Calculated properties

Pt7Ag4 (space group C2/m)
functional: r²SCAN
V/N: 15.9 A^3/atom

TiNbAu4 (space group P4/mmm)
functional: r²SCAN
V/N: 17.3 A^3/atom

Hf12Be4PbSi8Te4 (space group C2/m)
functional: r2SCAN+rVV10
V/N: 18.7 A^3/atom

Sr2IrNbO6 (space group P21/m)
functional: r²SCAN
V/N: 12.7 A^3/atom

Cu2ZnInS4 (space group I-42m)
functional: r²SCAN
V/N: 19.8 A^3/atom

CuFeBr2I2 (space group P1)
functional: HSE06
V/N: 36.9 A^3/atom

Ag4TiS5 (space group I4)
functional: r²SCAN
V/N: 19.9 A^3/atom

Cs2Cu2CrTe4 (space group C2/m)
functional: r2SCAN+rVV10
V/N: 29.7 A^3/atom

BiCo2BP2O10 (space group P21/m)
functional: r2SCAN+U
V/N: 10.9 A^3/atom
measured: volume = 10.92 Å³/atom (293 K, diffraction)

Ti8Sn2Sb (space group C2/m)
functional: r²SCAN
V/N: 18.3 A^3/atom

La2Ti2SiO9 (space group C2/m)
functional: r²SCAN
V/N: 12.5 A^3/atom
measured: volume = 12.42 Å³/atom (diffraction)

Zr2Ni2In (space group Cmmm)
functional: r²SCAN
V/N: 17.6 A^3/atom

Mg3GeO5 (space group P21/m)
functional: r²SCAN
V/N: 10.0 A^3/atom

AgSb2Br12 (space group P-1)
functional: rVV10
V/N: 30.7 A^3/atom

GaNb3N6 (space group P-3m1)
functional: r²SCAN
V/N: 12.1 A^3/atom

MgSc2Pb2 (space group P4/mbm)
functional: PBEsol
V/N: 23.9 A^3/atom

CuMn2IO6 (space group R3)
functional: CHGNet 0.3.0 (machine-learned potential)
V/N: 12.6 A^3/atom

MoWF10 (space group P-1)
functional: r2SCAN+rVV10
V/N: 13.1 A^3/atom

Sr0.75Ca0.25Ta2O6 (space group Pnma), random alloy
functional: r²SCAN
V/N: 13.0 A^3/atom

TiAlMo5 (space group Fmm2), at 6 GPa
functional: PET-OMAD-S (machine-learned potential)
V/N: 14.8 A^3/atom

TaMo2B2 (space group P4/mbm), +0.8% biaxial strain in the (001) plane
functional: HSE06
V/N: 11.8 A^3/atom

CuMnOSe (space group Pmmn)
functional: r2SCAN+rVV10
V/N: 14.7 A^3/atom

Na2GdCl5 (space group Pnma)
functional: r²SCAN
V/N: 23.7 A^3/atom

Ti3Ni4As4 (space group Pm)
functional: r²SCAN
V/N: 14.5 A^3/atom